First-principles data

triclinic C<sub>12</sub>H<sub>12</sub>CuN<sub>2</sub>O<sub>8</sub> [P-1, #2] by r2SCAN+rVV10 -> mean Bader basin volume (N) 12.4 Å³, mean Bader basin volume (H) 4.0 Å³, mean Bader basin volume (Cu) 9.5 Å³, mean Bader basin volume (C) 8.7 Å³, mean Bader basin volume (O) 16.4 Å³
orthorhombic Pt<sub>2</sub>B [Pnnm, #58] by HISS (remark: without LO-TO splitting) -> top optical phonon 613 cm⁻¹
tetragonal KAg<sub>2</sub>SbS<sub>4</sub> [I-42m, #121], gap: HSE06, wavelength: 193, period: 100, width: 30, height: 150 by Meep, on r2SCAN with the gap of HSE06 -> wire-grid extinction ratio at 193 nm 28.5 dB, wire-grid transmittance at 193 nm 28 %
PbFCl-type neodymium oxide chloride, T/K = 300 by r²SCAN -> frequency below which heat is carried (50%) 84 cm-1, frequency below which heat is carried (90%) 401 cm-1
BeZn3Te4 [I-42m] by BLYP (remark: doubtful: it includes the strain energy of another functional's geometry) -> energy of formation -0.50 eV per atom
rhombohedral Sc<sub>4</sub>PtCu<sub>2</sub>Ag [R-3m, #166] by r²SCAN -> energy of formation -0.55 eV per atom
orthorhombic Rb<sub>3</sub>Ti<sub>2</sub>Br<sub>9</sub> [Cmc2<sub>1</sub>, #36] by r2SCAN+U+rVV10 -> effective density of valence states at 300 K 3.4e+20 per cm³, distance to the next valence band of its spin 0.00 eV, distance to the valence top of the other spin 1.04 eV
monoclinic rubidium tantalate, Ta-site Ti, Wyckoff position 4h (0, 0.19, 0.5), at the chemical potential limit most favourable to the defect by r2SCAN with HSE06 band edges -> formation energy with Fermi level at valence band top (charge +2) -0.03 eV, formation energy with Fermi level at valence band top (charge 0) 1.51 eV, formation energy with Fermi level at valence band top (charge -1) 2.80 eV, formation energy with Fermi level at valence band top (charge -2) 7.58 eV
SmOF [R-3m], Mg on Sm's site, in the growth that favours it most by r2SCAN with HSE06 band edges (remark: further charges may be stable) -> formation energy with Fermi level in mid gap 0.78 eV
K2NiF4-type distrontium titanate by r2SCAN+D3(BJ)-ATM -> volume 13.5 Å³ per atom [measured: volume 13.58 Å³/atom (diffraction)]
monoclinic MoAu<sub>3</sub>P<sub>2</sub> [P2<sub>1</sub>, #4] by r2SCAN+rVV10 -> net moment 0.00 μB per atom
triclinic NbPd<sub>7</sub>Pt<sub>4</sub> [P-1, #2] by r²SCAN -> volume 15.2 Å³ per atom
orthorhombic Cu<sub>6</sub>ZnAl<sub>5</sub> [Immm, #71] by r²SCAN -> field gradient Vzz (Zn) -0.46 ×10²¹ V/m², field gradient's asymmetry (Zn) 0.68, quadrupole coupling size (Zn) 1.35 MHz, highest NQR line (Zn) 0.378 MHz
tetragonal Zr<sub>2</sub>Sb [I4/mmm, #139] by r²SCAN -> rms displacement along one axis at 0 K (Zr) 0.039 Å, rms displacement along one axis at 0 K (Sb) 0.034 Å
trigonal PbHoInBr<sub>6</sub> [P-31c, #163] by r2SCAN+rVV10 (remark: 4f levels left out) -> energy above hull 33 meV/atom, density 4.91 g/cm³, formation energy with spin-orbit coupling -1.402 eV/atom
β-PrZnPO [R-3m] by r²SCAN -> vibrational free energy (50 K) 43 meV/atom, vibrational free energy (100 K) 40 meV/atom, vibrational free energy (200 K) 25 meV/atom, vibrational free energy (298 K) 1 meV/atom, vibrational free energy (600 K) -113 meV/atom, vibrational free energy (1000 K) -324 meV/atom
orthorhombic Zn<sub>2</sub>SnGeN<sub>4</sub> [Pmn2<sub>1</sub>, #31] by GW (G0W0@r2SCAN) -> quasiparticle weight at valence top 0.76, quasiparticle weight at conduction bottom 0.80
Ba2MgMoO6 [Fm-3m], ion: Cu, by: interstitial, directions: 1 by a search for hops corrected in HSE06 (with a learned potential, which alone relaxed some or all structures) (remark: here with no correction for the supercell's size) -> migration barrier for interstitial Cu along the easiest path, by HSE06 0.315 eV
monoclinic Ti<sub>3</sub>NbAl<sub>4</sub> [C2, #5] by MACE-MPA-0 (machine-learned potential) (remark: without LO-TO splitting) -> top optical phonon 314 cm⁻¹
tetragonal YPd<sub>2</sub>Au [P4/mmm, #123] by r²SCAN -> nearest neighbours (Pd–Au) 2.91 Å, nearest neighbours (Y–Pd) 2.91 Å
monoclinic CuAg<sub>3</sub> [C2/m, #12] by r²SCAN -> mean interband ε2 from 800 to 2500 nm 6.0
tetragonal NaAlSe<sub>2</sub> [I4/mcm, #140] by r²SCAN -> electron mass (in the ab plane) 0.23 m_e, electron mass (along c) 0.21 m_e
Ca2GeSe4 [P21] by r2SCAN+rVV10 shifted to the HSE06 gap -> computed onset above band gap 0.34 eV, onset of direct absorption at 10 per μm 3.08 eV, direct absorption at 589 nm 0.00 per μm, efficiency of an ideal solar cell 0.5 μm thick by direct absorption 8.2 %
monoclinic ZnGa<sub>2</sub>SiS<sub>6</sub> [P2, #3], non-spin-polarized by r2SCAN+rVV10 -> energy of formation -0.83 eV per atom